- L12 HfAl3: r²SCAN hull distance 30 meV per atom, cohesive energy E_c 4.69 eV atom⁻¹, electronic density of states at the Fermi level N(E_F) 0.41 per eV per atom, bare Sommerfeld coefficient 3.80 mJ/(mol K²), mass density 6.43 g/cm³, spin-orbit-corrected formation energy per atom -0.408 eV atom⁻¹ [observed: HfAl3 (I4/mmm): density 6.31 g/cm³ (X-ray), formation enthalpy -148 kJ/mol (powder, 300 K, high-temperature direct drop calorimetry)]
- a-Si27.3Al7.6B7.1O20.9N37.1: r²SCAN+rVV10 (remark: a learned potential made the glass) vibrational entropy (300 K) 1.29 k_B per atom, zero-point energy (ZPE) 112 meV per atom
- BaAuO2 in C2/m, monoclinic: PET-OMAD-S (machine-learned potential) lowest optical phonon frequency at Γ (imaginary shown as negative) 35.45 1/cm, orientation-averaged linear thermal expansion coefficient α_L(300 K) 12.24 ×10⁻⁶ K⁻¹, heat-capacity-weighted average of the mode Grüneisen parameters at 300 K 1.401, constant-pressure heat capacity (Cp) at 300 K 87.72 J/(mol K), S at 298.15 K 128.24 J/(mol K)
- Nb4GaC2 in Cmcm, orthorhombic: PBEsol+DMFT at 600 K with a fixed double counting proportion of states on the magnetic ions at the poorer edge of the DMFT band gap, defined as 0 if the gap is absent or set by a broad band 0.00 %, electronic heat capacity coefficient by DMFT 8.078 mJ/(mol K²)
- MgPd2Te in P4/mmm, tetragonal: r²SCAN hull distance 148 meV per atom, cohesive energy E_c 3.54 eV atom⁻¹, electronic density of states at the Fermi level N(E_F) 0.30 per eV per atom, bare Sommerfeld coefficient 2.88 mJ/(mol K²), mass density 8.59 g/cm³, spin-orbit-corrected formation energy per atom -0.483 eV atom⁻¹
- ScCoPtGa (110) in F-43m, cubic, 6.5 Å film: PBEsol+DMFT γ_el 13.728 mJ/(mol K²)
- RuCo4Al5 in Cmmm, orthorhombic: PBEsol+DMFT γ_el 7.77 mJ/(mol K²)
- NiMnP2O7 in C2, monoclinic: r²SCAN+U vib. entropy (50 K) 11 J/(mol K), vib. entropy (100 K) 44 J/(mol K), vib. entropy (200 K) 118 J/(mol K), vib. entropy (298 K) 183 J/(mol K), vib. entropy (600 K) 330 J/(mol K), vib. entropy (1000 K) 458 J/(mol K)